LiMgBN2 (#119); a hybrid's calculation of manganese's light (HSE06 ΔSCF on r2SCAN+U's structure, scaled to measurement); energy of Mn²⁺'s emission 2.02 eV